{"compound": "tetragonal barium peroxide", "space_group": "I4/mmm, #139", "system": "+2.4% biaxial strain in the (001) plane", "method": "DFT (PBEsol)", "lattice constant a [Å]": 3.864, "density [g/cm³]": 5.644, "mean distance to the nearest neighbour [Å]": 1.850, "longest distance from Ba to its first shell of neighbours [Å]": 2.830, "strain normal to the (001) plane [%]": -1.164, "measured": "unstrained BaO2 (I4/mmm): a = 3.811, c = 6.822 Å (diffraction); unstrained BaO2 (tetragonal, I4/mmm): density = 5.43 g/cm³"}
{"compound": "TlBiSe2", "space_group": "C2/m", "method": "DFT (PBE)", "volume [Å³/atom]": 31}
{"compound": "Ir2RhAg", "space_group": "P3m1", "method": "PET-OMat-S (machine-learned potential)", "volume [Å³/atom]": 15}
{"compound": "AlB2-type vanadium diboride", "space_group": "P6/mmm, #191", "method": "DFT (r2SCAN)", "phonon-limited resistivity at 300 K [μΩ cm]": 8, "measured": "resistivity = 13 μΩ cm"}